DFT results

* Ti2TeSe6 (space group C2/m): HSE06 + SOC intrinsic Seebeck coefficient along the least conductive principal axis at room temperature 321 μV K⁻¹, intrinsic Seebeck coefficient along the least conductive principal axis at 600 K 164 μV K⁻¹, intrinsic Seebeck coefficient along the least conductive principal axis at 900 K 142 μV K⁻¹
* MgBeSe2 (space group I-42d): a hybrid's calculation of manganese's light (HSE06 ΔSCF on r²SCAN+U's structure, scaled to measurement) luminescence energy of divalent manganese 2.125 eV
* RhAsPo (space group P213): r²SCAN (remark: with spin-orbit coupling) energy above the convex hull of competing phases 72 meV per atom
* CdNp4O12 (space group P-1): HSE06 computed direct gap Eg^dir 2.93 eV
* PbHfO3 (space group Pbam): revPBE bulk elastic modulus 104 GPa [experiment: bulk modulus = 142 GPa (orthorhombic perovskite)]
* In2AlAs3(110) surface (space group C2221), film 11.3 angstroms in thickness: HSE06 surface EA 3.55 eV
* NaBeVS3 (space group Cmcm): r²SCAN shifted to the HSE06 gap computed optical absorption onset relative to Eg 0.00 eV, direct optical absorption onset E_onset at 10 μm⁻¹ 1.84 eV, ideal solar cell efficiency for a 0.5 μm thick absorber with direct absorption only 26.9 %
* SrPt(PO4)2 (space group C2/m): r²SCAN mean atomic volume 12.7 Å³ per atom